Calculated properties

Formula & Symmetry & Functional & Result & experiment \\
\hline
CuNi3Ca2Si4 & P-4m2 & DFT-r2SCAN & E above hull 29 meV per atom; cohesion energy 4.64 eV atom⁻¹; DOS(E_F) 0.46 per eV per atom; γ_band 10.8 mJ/(mol K²); mass per unit volume 4.74 g/cm3 & - \\
HfZrO4 & I41md & DFT-r2SCAN & S_vib at 50 K 7.2 J/(mol K); S_vib at 100 K 28.8 J/(mol K); S_vib at 200 K 76.2 J/(mol K); S_vib at 298 K 118.2 J/(mol K); S_vib at 600 K 208.2 J/(mol K); S_vib at 1000 K 281.4 J/(mol K) & - \\
SrCaZnSbP & Cmc21 & r2SCAN+rVV10 & Cv (T = 50 K) 45.0 J/(mol K); Cv (T = 100 K) 86.0 J/(mol K); Cv (T = 200 K) 111.5 J/(mol K); Cv (T = 298 K) 118.5 J/(mol K); Cv (T = 600 K) 123.0 J/(mol K); Cv (T = 1000 K) 124.0 J/(mol K) & - \\
scheelite WCaO4 & - & r2SCAN, harmonic, at constant volume & harmonic heat capacity C_V at 298 K (r2SCAN) 112.2 J/(mol K) & heat capacity = 114.1 J/(mol K) (single crystal, 298.15 K, adiabatic calorimetry) \\
LaRh6As4 & P-6m2 & DFT-r2SCAN & E above hull 17 meV per atom; cohesion energy 5.12 eV atom⁻¹; DOS(E_F) 0.51 per eV per atom; γ_band 13.2 mJ/(mol K²); mass per unit volume 10.01 g/cm3 & - \\
Zn13Ca & Fm-3c & DFT-r2SCAN & E above hull 4 meV per atom; cohesion energy 1.70 eV atom⁻¹; DOS(E_F) 0.15 per eV per atom; γ_band 4.9 mJ/(mol K²); mass per unit volume 6.80 g/cm3 & - \\
palladinite (PdO) & - & PBEsol+DMFT & coefficient of the T-linear term in the electronic heat capacity 1.052 mJ/(mol K²) & - \\
Ga12AgSc4 & Im-3m & DFT-r2SCAN & E above hull 51 meV per atom; cohesion energy 3.55 eV atom⁻¹; DOS(E_F) 0.43 per eV per atom; γ_band 17.2 mJ/(mol K²); mass per unit volume 6.32 g/cm3 & - \\
La2Ir3Al9 & Cmcm & DFT-r2SCAN & E above hull 0.0 meV per atom; cohesion energy 5.28 eV atom⁻¹; DOS(E_F) 0.36 per eV per atom; γ_band 11.8 mJ/(mol K²); mass per unit volume 7.46 g/cm3; formation energy per atom including spin-orbit coupling -0.883 eV atom⁻¹ & - \\
Al3Ta3Ti & P-6m2 & r2SCAN, quasi-harmonic to first order, at constant pressure, with the electrons' part, if any & heat capacity at constant pressure at 300 K (r2SCAN) 162.4 J/(mol K) & - \\
Pd2Al with 4 of 8 Al atoms replaced by Sn & - & DFT-r2SCAN & volume change vs. the unreacted elements -9.40 %; enthalpy of formation -0.712 eV/atom; energy above competing phases -0.0037 eV/atom & - \\
Tb7MnI12 & R-3 & r2SCAN+rVV10 & Cv (T = 50 K) 296 J/(mol K); Cv (T = 100 K) 424 J/(mol K); Cv (T = 200 K) 478 J/(mol K); Cv (T = 298 K) 490 J/(mol K); Cv (T = 600 K) 496 J/(mol K); Cv (T = 1000 K) 498 J/(mol K) & - \\
RhNiCuO4 & Imma & r2SCAN+U & E above hull 51 meV per atom; DOS(E_F) 0.37 per eV per atom; γ_band 6.16 mJ/(mol K²); mass per unit volume 6.56 g/cm3 & - \\
Fe2AgBa3O9 & P-3m1 & r2SCAN+U & E above hull 80 meV per atom; DOS(E_F) 0.18 per eV per atom; γ_band 6.3 mJ/(mol K²); mass per unit volume 6.63 g/cm3 & - \\
Ca2WSeO8 & I-4 & DFT-PBEsol & one-third of the trace of the high-frequency dielectric tensor 3.704; mean linear thermal expansivity at 300 K 12.60 ppm/K; Grüneisen γ(300 K) 1.311; heat capacity at 300 K under constant pressure 228.0 J/(mol K); entropy S at T = 298.15 K 241.9 J/(mol K); static refractive index n(0) averaged over directions 1.925 & - \\
IrRh2Mg & Imm2 & DFT-r2SCAN & E above hull 7 meV per atom; cohesion energy 5.20 eV atom⁻¹; DOS(E_F) 0.56 per eV per atom; γ_band 5.28 mJ/(mol K²); mass per unit volume 12.34 g/cm3; formation energy per atom including spin-orbit coupling -0.271 eV atom⁻¹ & - \\
Zn5Ta17 & P2/m & r2SCAN, harmonic, at constant volume & harmonic heat capacity C_V at 298 K (r2SCAN) 530 J/(mol K) & - \\
Nb5N6 & P63/mcm & DFT-r2SCAN & average atomic volume at 300 K 11.22 A^3/atom; ρ(300 K) 7.38 g/cm3; static bulk modulus B_0 287 GPa; volumetric elastic modulus at 0 K 281 GPa; volumetric elastic modulus at 300 K 278 GPa; heat capacity at constant pressure (T = 300 K) 207 J/(mol K) & volume = 11.02 Å³/atom (diffraction) \\
columbite-type V2NiO6 & Pbcn & r2SCAN+U & S_vib at 50 K 4.5 J/(mol K); S_vib at 100 K 24.3 J/(mol K); S_vib at 200 K 83.7 J/(mol K); S_vib at 298 K 141.3 J/(mol K); S_vib at 600 K 270.9 J/(mol K); S_vib at 1000 K 378.9 J/(mol K) & - \\
FeMn4Ge & Cmmm & DFT-r2SCAN & E above hull 26 meV per atom; cohesion energy 3.66 eV atom⁻¹; DOS(E_F) 0.57 per eV per atom; γ_band 8.10 mJ/(mol K²); mass per unit volume 7.22 g/cm3 & - \\
MoMn4SiC & Cmc21 & DFT-r2SCAN & E above hull 11 meV per atom; cohesion energy 4.61 eV atom⁻¹; DOS(E_F) 0.26 per eV per atom; γ_band 4.27 mJ/(mol K²); mass per unit volume 7.27 g/cm3 & - \\
MnAgTe3 & C2/c & r2SCAN+rVV10 & E above hull 69 meV per atom; cohesion energy 3.03 eV atom⁻¹; DOS(E_F) 0.41 per eV per atom; γ_band 4.90 mJ/(mol K²); mass per unit volume 6.70 g/cm3; formation energy per atom including spin-orbit coupling -0.199 eV atom⁻¹ & - \\
PtIrMo6 & Pm-3 & PBEsol+DMFT & coefficient of the T-linear term in the electronic heat capacity 25.696 mJ/(mol K²) & - \\
GaLa3I3 & I4132 & r2SCAN+rVV10 & E above hull 0.0 meV per atom; cohesion energy 4.22 eV atom⁻¹; DOS(E_F) 0.45 per eV per atom; γ_band 7.42 mJ/(mol K²); mass per unit volume 5.61 g/cm3; formation energy per atom including spin-orbit coupling -1.344 eV atom⁻¹ & - \\